First-principles data

DFT (r2SCAN) predicts that monoclinic K5CmO5 (C2/m) has a calculated VBM–CBM gap of 0.69 eV.
r²SCAN+rVV10 gives triclinic In3SbSe6 (P-1) a calculated VBM–CBM gap of 1.20 eV.
N12-SX predicts that rhombohedral Mg2AlGa3O8 (R-3m) (+4.5% [11-20]/[1-100] shear strain) has a calculated VBM–CBM gap of 5.66 eV.
r²SCAN+U+rVV10 predicts that monoclinic Cu3(TeO3)2Br2 (C2/m) has a calculated VBM–CBM gap of 1.69 eV.
hybrid DFT (HSE06) predicts that orthorhombic SrCuScSe2S (Cmcm) has a calculated VBM–CBM gap of 1.61 eV.
DFT (r2SCAN) gives tetragonal Hf2Ru5AlB2 (P4/mbm) a calculated VBM–CBM gap of 0.00 eV.
r²SCAN+D3(BJ) predicts that β-GaTe (+1.2% axial strain in the [1-100] direction) has a calculated VBM–CBM gap of 0.49 eV. Experimentally, GaTe (P63/mmc) has a smallest direct gap of 1.45 eV (film, optical transmission).
hybrid DFT (HSE06) predicts that monoclinic Li60Ta11AsO60 (C2/m) has a calculated VBM–CBM gap of 5.41 eV.
hybrid DFT (HSE06) predicts that a random alloy of Mg0.875Cu0.125O (Fm-3m) has a calculated VBM–CBM gap of 3.39 eV.
hybrid DFT (HSE06) predicts that orthorhombic Sr4SiTeSe (Pnma) has a calculated VBM–CBM gap of 0.90 eV.
hybrid DFT (HSE06) predicts that C3N (Cmmm) has a calculated VBM–CBM gap of 0.00 eV.
hybrid DFT (HSE06) predicts that monoclinic Ca5FeO6 (C2/m) has a calculated VBM–CBM gap of 3.42 eV.
GW (G0W0 from r²SCAN) predicts that LiBC (P63/mmc) (start: r²SCAN) has a calculated VBM–CBM gap of 1.71 eV.
DFT (r2SCAN) predicts that orthorhombic BaGaThTiN3 (Cmcm) has a calculated VBM–CBM gap of 0.00 eV.
M06-HF gives Sr2NaAuO4 (P4/mmm) a calculated VBM–CBM gap of 9.64 eV.
hybrid DFT (HSE06) gives BaGeAs2O8 (C2/m) (-3% biaxial strain in the (001) plane) a calculated VBM–CBM gap of 5.25 eV.
DFT-PBEsol predicts that hexagonal Sc3Ru3BP2 (P-62m) has a calculated VBM–CBM gap of 0.00 eV.
hybrid DFT (HSE06) gives monoclinic RbNaCoO3 (C2/c) a calculated VBM–CBM gap of 2.14 eV.
hybrid DFT (HSE06) predicts that rhombohedral RaRuF6 (R-3m) has a calculated VBM–CBM gap of 2.43 eV.
hybrid DFT (HSE06) gives cubic Sr3AsCl3 (Pm-3m) a calculated VBM–CBM gap of 2.42 eV.
r²SCAN+U predicts that RbNiSbF6 (P3) has a calculated VBM–CBM gap of 4.29 eV.
hybrid DFT (HSE06) predicts that orthorhombic FeRuIr4 (Pmmm) has a calculated VBM–CBM gap of 0.00 eV.
DFT (LDA) predicts that anatase TiO2 (I41/amd) (+1.5% shear strain between [001] and [110]) has a calculated VBM–CBM gap of 2.11 eV. As measured, unstrained TiO2 (anatase, I41/amd) has a band gap of 3.3 eV (powder, UV-vis diffuse reflectance).
hybrid DFT (HSE06) gives Sr2Cu2O5 (Pbam) a calculated VBM–CBM gap of 0.28 eV.
r²SCAN+D3(BJ)-ATM gives tetragonal BaSr2AlO4F (I4/mcm) (ε_biax = -1.6% in the (110) plane) a calculated VBM–CBM gap of 5.12 eV.
hybrid DFT (HSE06) predicts that monoclinic BaTe2 (C2/m) has a calculated VBM–CBM gap of 0.64 eV.
r²SCAN+D4 gives C2H5F6N2Bi (P21/c) a calculated VBM–CBM gap of 3.53 eV.
DFT (r2SCAN) predicts that monoclinic GdCuTeS (P2_1/c) has a calculated VBM–CBM gap of 0.66 eV.
hybrid DFT (HSE06) gives monoclinic K3NaZr2Te6 (C2/m) a calculated VBM–CBM gap of 1.50 eV.
hybrid DFT (HSE06) gives monoclinic C8H18N8O4S2 (P2_1/c) a calculated VBM–CBM gap of 4.40 eV.
SCAN predicts that hexagonal TaTiC2 (P-6m2) has a calculated VBM–CBM gap of 0.00 eV.
hybrid DFT (HSE06) gives rhombohedral Au4Ag3In3Sn2 (R3m) a calculated VBM–CBM gap of 0.00 eV.